Simulation summary

KTl₂RhCl₆ [P2₁/c, monoclinic] was studied in r2SCAN+rVV10, where its ΔH_f equals -1.32 eV per atom.
Within HSE06, CsCuO [I4/mmm, tetragonal] is found to have a density ρ of 4.701 g/cm3, a mean nearest-neighbour distance of 2.232 Å, a unit-cell parameter a of 9.836 Å, a lattice parameter c of 6.206 Å and a Cu–neighbour distance averaged over the 2 closest atoms of 1.827 Å.
Within MACE-MPA-0 (machine-learned potential), Ca2SiGeO6 [Fm-3m] (1 + 1 superlattice) is found to have a cell volume per atom of 10.0 Å³/atom.
Within r2SCAN, B₅N₃PAs [Imm2, orthorhombic] is found to have a frequency of the lowest Γ-point optical mode (negative values denote imaginary frequencies) of 181.3 1/cm, a mean κ_lat (T = 300 K) of 75.04 W/(m K) and an average κ_L at 300 K (isotopically pure) of 78.62 W/(m K).
Pb₂MgSn₂S₅ [R3̄m, rhombohedral] was studied in LDA, where its calculated band gap equals 0.00 eV.
Within LDA, CoPt₄ [I4/mmm, tetragonal] (biaxial ε_∥ = +1.6%, (001) plane) (remark: doubtful) is found to have a strain energy of 7.504 meV atom⁻¹.
Within r2SCAN+rVV10, C₁₄H₁₃N₅O₅ [P1̄, triclinic] is found to have an effective mass of electrons of 13.00 m0.
BaCa₂Te₃ [P3̄m1, trigonal] was studied in HSE06 + spin-orbit coupling, where its σ_a/τ (undoped, 900 K) equals 7.4e-05 ×10¹⁸ per Ω m s and its undoped electrical conductivity over relaxation time along the c axis at 900 K equals 7.3e-05 ×10¹⁸ per Ω m s.
Within r2SCAN+rVV10, C₃H₃AgN₂O₃S [P2₁/c, monoclinic] is found to have an E_hull of 284 meV atom⁻¹, an E_coh of 4.57 eV per atom and a density ρ of 3.08 g/cm3.
C4F4S3 [P-1] was studied in rVV10, where its density ρ equals 2.124 g/cm3, its mean nearest-neighbour distance equals 1.514 Å, its unit-cell parameter a equals 6.896 Å, its b equals 7.359 Å, its lattice parameter c equals 7.362 Å and its average F-site bond length (first coordination sphere) equals 1.518 Å.
Mn2Fe [I4/mmm] was studied in r2SCAN, where its calculated band gap equals 0.00 eV.
the FeNi₃(110) [Pm3̄m]/Te(101̄0) [P3₁21] interface was studied in r2SCAN+rVV10, where its minimum atom–atom distance between film and substrate equals 2.44 Å and its interface dipole (ID) equals -0.19 eV.
Within PET-OMAD-S (machine-learned potential), In2Al2As3Sb [Amm2] is found to have a frequency of the lowest Γ-point optical mode (negative values denote imaginary frequencies) of 35.86 1/cm, a mean κ_lat (T = 300 K) of 11.26 W/(m K) and an average κ_L at 300 K (isotopically pure) of 11.30 W/(m K).
Ag₂In₃Ga₉ [Immm, orthorhombic] was studied in r2SCAN, where its D(E_F) equals 0.33 per eV per atom.
Within r2SCAN+rVV10, C₁₂H₁₆ClN₃O₂S [P1̄, triclinic] is found to have a magnitude of C_Q(Cl) of 69.4 MHz and a highest-frequency Cl NQR line of 34.8 MHz.
Within r2SCAN+U, Ruddlesden–Popper Ca₃Mn₂O₇ [Cmc2₁, orthorhombic] is found to have a Mn–O nearest-neighbor distance of 1.88 Å and a Ca–O nearest-neighbor distance of 2.28 Å.
Ca₂Zn₅O₇ [R3m, rhombohedral] was studied in PBEsol, where its hole eff. mass (directional harmonic avg.) equals 0.847 m0.
Hg3ZnS3Te [R3m] was studied in LDA (remark: doubtful: it includes the strain energy of another functional's geometry), where its ΔH_f equals -0.30 eV per atom.
RuBi₄Cl₂ [I4/m, tetragonal] was studied in r2SCAN+rVV10, where its magnitude of C_Q(Cl) equals 15.5 MHz and its highest-frequency Cl NQR line equals 8.85 MHz.
RaIn₂Te₄ [I422, tetragonal] was studied in r2SCAN+rVV10 shifted to the HSE06 gap, where its real part of the refractive index at 589 nm with the electric field perpendicular to c equals 2.95 and its RI at 589 nm (along c) equals 3.32.
GaSnON [Pca2₁, orthorhombic] (T = 600 K) was studied in r2SCAN+rVV10, where its median heat-carrier speed in the least thermally conductive direction equals 1.6 km s⁻¹ and its median lifetime of heat-carrying phonons along the direction of lowest thermal conductivity equals 98 ps.
Within r2SCAN, Sr₂GaNbO₆ [I4/m, tetragonal] is found to have a calculated smallest direct gap of 3.90 eV. Experimentally, it has a band gap of 3.8 eV (powder, diffuse reflectance).
C₁₂H₁₂CoN₁₀O₂ [P2₁/c, monoclinic] was studied in r2SCAN+rVV10, where its E_hull equals 220 meV atom⁻¹, its E_coh equals 4.94 eV per atom and its density ρ equals 1.82 g/cm3.
NiTa₈C₄S₈ [R3̄m, rhombohedral] was studied in r2SCAN, where its m(Ni) equals 1.21 Bohr magnetons.
SbBrO₂F₆ [P2/c, monoclinic] was studied in r2SCAN+rVV10, where its calculated smallest direct gap equals 2.53 eV and its calculated E_g^SOC equals 2.51 eV.
Within r2SCAN+U+rVV10, CrNbI₆ [Cm, monoclinic] is found to have a Cr 3d electron count per atom (filled states) of 4.7, a VBM-referenced center of mass of the occupied Cr 3d partial DOS of -2.75 eV, a Nb 4d electron count per atom (filled states) of 4.0, a VBM-referenced center of mass of the occupied Nb 4d partial DOS of -2.71 eV, an I 5p electron count per atom (filled states) of 5.2 and a VBM-referenced center of mass of the occupied I 5p partial DOS of -2.79 eV.
Within HSE06, MgHg₂S₃ [Imm2, orthorhombic] is found to have a calculated smallest direct gap of 1.54 eV.
the Tl₂LaCl₅(101) surface [Pnma, orthorhombic] was studied in r2SCAN+rVV10, where its surface IP equals 6.54 eV.
Within r2SCAN+U, NiGa(BO3)2 [P-1] is found to have an E_hull of 60 meV atom⁻¹ and a density ρ of 4.81 g/cm3.
WSe₂ [P6̄m2, hexagonal] (T = 600 K) was studied in r2SCAN+rVV10, where its median v_g of heat-carrying phonons along the κ_max direction equals 2.2 km s⁻¹ and its median phonon lifetime (heat-carrying modes, κ_max direction) equals 24 ps.
Within r2SCAN, La₂Sc₂Si₂O [I4/mmm, tetragonal] is found to have a bare conduction-electron plasma energy E_p of 2.18 eV, a minimum Drude plasma frequency over polarization directions of 1.64 eV, a lowest plasmon energy of 13.03 eV, a solar absorptance α_s (opaque) of 55 %, a daylight transmission at 10 nm thickness of 33 % and a hyperbolic window width of 0.00 eV.
Within r2SCAN, AlNb3(PO4)6 [R3] is found to have an Al 3p electron count per atom (filled states) of 0.8, a VBM-referenced center of mass of the occupied Al 3p partial DOS of -5.41 eV, a Nb 4d electron count per atom (filled states) of 2.5, a VBM-referenced center of mass of the occupied Nb 4d partial DOS of -4.71 eV, a P 3p electron count per atom (filled states) of 1.0 and a VBM-referenced center of mass of the occupied P 3p partial DOS of -5.29 eV.